First-principles data

| Formula | Space group | System | observed | Theory | Paramagnetic DMFT band gap [eV] | Maximum single-axis long-lived local moment of the paramagnetic phase from DMFT [Bohr magnetons] | Maximum instantaneous local moment along a single axis (DMFT) [Bohr magnetons] |
|---|---|---|---|---|---|---|---|
| manganese monogermanide | P6_3/mmc, hexagonal | double counting: fixed, kelvin: 600 | MnGe (P213): band gap 0 eV (a metal, no gap) | PBEsol+DMFT at 600 K with a fixed double counting, paramagnetic | 0.0 | 2.9 | 3.16 |
| MnCo3N | Pm-3m, cubic | double counting: fixed, kelvin: 1200 | - | PBEsol+DMFT at 1200 K with a fixed double counting, paramagnetic | 0.0 | 3.9 | 4.03 |